{"formula": "Cr2Mn3Al", "sg": "P4/mmm", "xc": "optB86b-vdW", "average volume per atom [Å3/atom]": 11.2}
{"formula": "SnW3S7Te", "sg": "P3m1", "xc": "PET-OMat-S (machine-learned potential)", "remark": "doubtful: it includes the strain energy of another functional's geometry", "formation energy per atom [eV per atom]": -0.45}
{"formula": "La5Ge3Se", "sg": "P63/mcm", "xc": "r²SCAN", "μ_0M_s [T]": 0.042, "P(EF) [%]": 82}
{"formula": "Zr4SnN3", "sg": "P63/mmc", "xc": "r²SCAN", "absorptive part of the interband relative permittivity at 3 eV": 9.0, "absorptive part of the interband relative permittivity at 5 eV": 5.6}
{"formula": "GdFe2GeP", "sg": "I4mm", "xc": "r²SCAN", "Fe–P nearest-neighbor distance [angstrom]": 2.28, "Fe–Ge nearest-neighbor distance [angstrom]": 2.40, "Gd–P nearest-neighbor distance [angstrom]": 3.06}
{"formula": "SrAg2MnBr8", "sg": "P2/m", "xc": "HSE06", "calculated energy band gap [eV]": 0.00}
{"formula": "TlSn2MoF8", "sg": "P-1", "xc": "HSE06", "calculated energy band gap [eV]": 2.69}
{"formula": "Zn2GeSiN4", "sg": "I-4", "case": "missing Si atom (v_Si)", "xc": "r²SCAN with HSE06 band edges", "remark": "further charges may be stable", "unpaired-spin count for q = -3": 1, "unpaired-spin count for q = -4": 0.00}
{"formula": "C11H12F3NO2", "sg": "P21", "xc": "r²SCAN+rVV10", "EFG tensor eigenvalue Vzz for N [×10²¹ V/m²]": -6.20, "N-site field-gradient asymmetry parameter": 0.42, "magnitude of e²qQ/h at the N site [MHz]": 3.06, "highest N NQR frequency [MHz]": 2.62}
{"formula": "Sr5B3O9F", "sg": "Cm", "xc": "PBEsol", "average volume per atom [Å3/atom]": 14.6, "measured": "Sr5B3O9F (Pnma): volume = 13.86 Å³/atom (diffraction)"}
{"formula": "VRhSb", "sg": "F-43m", "case": "at p = 5 GPa", "xc": "SCAN", "DOS within ~0.2 eV of EF [states/eV per atom]": 0.633, "avg. Fermi velocity vF [10⁵ m/s]": 2.158, "spin polarization around the Fermi energy [%]": 100, "maximum atom-resolved spin moment [μ_B]": 1.156}
{"formula": "LiZrRhPb", "sg": "F-43m", "xc": "PET-OMAD-S+D3(BJ) (machine-learned potential)", "VRH shear modulus G [GPa]": 57.62, "Hill Young's modulus EH [GPa]": 151.4, "elastic stiffness constant C11 [GPa]": 181.3, "elastic stiffness constant C12 [GPa]": 112.1, "elastic stiffness constant C44 [GPa]": 81.07, "Poisson's ratio νH in the Hill approximation": 0.313}